According to lab measurements, TmCuS2 (Pnma, Z = 4, diffraction) has a unit cell volume of 326.5 Å³.
In the laboratory, Na3SbS4 (tetragonal, P-421c, Z = 2) shows a unit cell volume of 371.5 Å³.
According to lab measurements, Ce2Zn2Ni5 (R-3m, hexagonal axes, Z = 6, 293 K, diffraction) has a unit cell volume of 778.9 Å³.
According to lab measurements, Sb2Te3 (trigonal, quintuple-layer structure, R-3m, hexagonal axes, 15 atoms per cell) has a unit cell volume of 479.6 Å³.
According to lab measurements, Ni2GeO4 (spinel, Fd-3m, 56 atoms per cell) has a unit cell volume of 557.6 Å³.
In the laboratory, ThP2O7 (α, cubic, Pa-3, Z = 4, X-ray powder diffraction) shows a unit cell volume of 663.3 Å³.
In the laboratory, PdMnTe (C1_b half-Heusler, F-43m, 12 atoms per cell, 298 K) shows a unit cell volume of 246.6 Å³.
In the laboratory, CeCrS3 (Pnma, 20 atoms per cell) shows a unit cell volume of 387 Å³.
According to lab measurements, Pb2SnO4 (Pb3O4 type, P42/mbc, 28 atoms per cell) has a unit cell volume of 479 Å³.
According to lab measurements, CuS (covellite, P63/mmc, 12 atoms per cell) has a unit cell volume of 202.3 Å³.
According to lab measurements, KSn6Au4 (Fddd, Z = 8, 293 K, diffraction) has a unit cell volume of 2110 Å³.
According to lab measurements, EuZrSe3 (Pnma, Z = 4, diffraction) has a unit cell volume of 499.9 Å³.